Simulation summary

Within HSE06, In3AlAs4 (R3m) (remark: without LO-TO splitting) is found to have a highest zone-center phonon frequency of 361 cm-1.
LaAlO3 (Pm-3m) (at the lattice parameters of LaGaO3) was studied in HSE06, where its calculated smallest direct gap equals 4.948 eV and its median energy of the optical transitions equals 9.888 eV. In the lab, unstrained LaAlO3 (R-3c) shows a band gap of 5.6 eV (single crystal, optical measurement).
Cd4HgSTe4 (R3m) was studied in PBEsol, where its volume equals 32.2 Å³/atom.
Positive charge carriers (holes) in Bi4Ti3O12 (Cc) was studied in r2SCAN + SOC (remark: The holes are so heavy that they may hop rather than move in bands, which the calculation assumes), where its Seebeck coefficient at 300 K (doping 1e+18 per cm³) equals 694 μV/K, its Seebeck coefficient at 300 K (doping 1e+19 per cm³) equals 496 μV/K, its Seebeck coefficient at 300 K (doping 1e+20 per cm³) equals 301 μV/K and its Seebeck coefficient at 300 K (doping 1e+21 per cm³) equals 129 μV/K.
Within r2SCAN and r2SCAN+rVV10, La5InSe8 (I-4) is found to have an electronic permittivity of 9.42, an ionic permittivity of 15.6, a refractive index of 3.07, a birefringence of 0.065, a reflectance below the gap of 0.259 and an electronic polarisability of 66.5 Å³ per formula unit.
Positive charge carriers (holes) in AgZnF3 (R-3c) was studied in r2SCAN + SOC (remark: The holes are so heavy that they may hop rather than move in bands, which the calculation assumes), where its Seebeck coefficient at 600 K (doping 1e+18 per cm³) equals 928 μV/K, its Seebeck coefficient at 600 K (doping 1e+19 per cm³) equals 729 μV/K, its Seebeck coefficient at 600 K (doping 1e+20 per cm³) equals 531 μV/K and its Seebeck coefficient at 600 K (doping 1e+21 per cm³) equals 331 μV/K.
Mo substituting for Si in Zr2Si (I4/mcm) (1 in 8) was studied in PET-MAD-S 1.6 (machine-learned potential), where its substitution energy equals 3.25 eV.
In3Al2As4Sb (R3m) was studied in r2SCAN, where its lowest optical phonon at the zone centre (negative if imaginary) equals 31.32 cm⁻¹.
Sr2PdPt3As4 (P-4m2) was studied in r2SCAN, where its states at the Fermi level equals 0.59 per eV per atom.
TiVSb (I4/mmm) was studied in r2SCAN, where its electrons per atom (filled shells, Sb 5p) equals 3.8 and its band centre from the Fermi level (filled shells, Sb 5p) equals -3.91 eV.
Within r2SCAN + SOC, electrons as charge carriers in I-Cu2WS4 is found to have a Seebeck coefficient at 300 K (doping 1e+18 per cm³) of -583 μV/K, a Seebeck coefficient at 300 K (doping 1e+19 per cm³) of -386 μV/K, a Seebeck coefficient at 300 K (doping 1e+20 per cm³) of -197 μV/K and a Seebeck coefficient at 300 K (doping 1e+21 per cm³) of -88 μV/K.
A missing F atom in KSc2F7 (Cmmm) (Wyckoff position 8q at (0.19, 0.14, 0.5)) was studied in HSE06 (remark: further charges may be stable), where its transition level above valence band (+1/0) equals 7.50 eV, its transition level below conduction band (+1/0) equals 0.84 eV, its transition level above valence band (0/-1) equals 8.33 eV and its transition level below conduction band (0/-1) equals 0.01 eV.